First-principles data

When Y3Ir4Zn7 [Immm, orthorhombic] is calculated with DFT (r2SCAN), the volume is 17.6 Å³ per atom.

We ran rev-vdW-DF2 on WMo3Se5Te3 [P3m1, trigonal] (at 4 GPa) and found that its volume is 20.7 Å³ per atom.

When Hg3OI [P-1, triclinic] is calculated with r²SCAN+rVV10, the volume is 28.5 Å³ per atom.

When RbLaS2 [R-3m, rhombohedral] is calculated with DFT (LDA), the volume is 28.7 Å³ per atom. In experiments on it, the volume is 30.54 Å³/atom (293 K, diffraction).

When Tc2Al5 [P4/mbm] is calculated with DFT (r2SCAN), the volume is 15.4 Å³ per atom.

When BaPbSb2 [P4/mmm, tetragonal] is calculated with optB86b-vdW, the volume is 31.5 Å³ per atom.

We ran DFT (r2SCAN) on Mn4FeCl10 [Pnnm, orthorhombic] and found that its volume is 21.8 Å³ per atom.

We ran DFT (LDA) on V [Im-3m, cubic] and found that its volume is 12.7 Å³ per atom. When it is measured, the volume is 13.82 Å³/atom (diffraction).

When CoVO4 [P4/nmm, tetragonal] is calculated with DFT (r2SCAN), the volume is 10.8 Å³ per atom.

We ran DFT (LDA) on SiS2 [P3221] and found that its volume is 20.3 Å³ per atom. As measured, SiS2 (I-42d) has a volume of 21.34 Å³/atom (diffraction).

When Li2SiS3 [Cmc21, orthorhombic] is calculated with DFT (r2SCAN), the volume is 19.6 Å³ per atom.

When CoNiSi2 [P4/mmm] is calculated with DFT (LDA), the volume is 10.5 Å³ per atom.

When CrO2 [Pa-3, cubic] is calculated with DFT (r2SCAN), the volume is 8.7 Å³ per atom. Measurements on CrO2 (P42/mnm) find a volume of 9.50 Å³/atom (diffraction).

When BaSi [Cmcm, orthorhombic] is calculated with DFT-PBEsol, the volume is 30.1 Å³ per atom. When it is measured, the volume is 30.97 Å³/atom (diffraction).

We ran GFN1-xTB (tight binding) on zinc-blende SiGe [F-43m] and found that its volume is 23.1 Å³ per atom.

We ran DFT-PBE on TiNbMoAl5 [P4/mmm] and found that its volume is 16.1 Å³ per atom.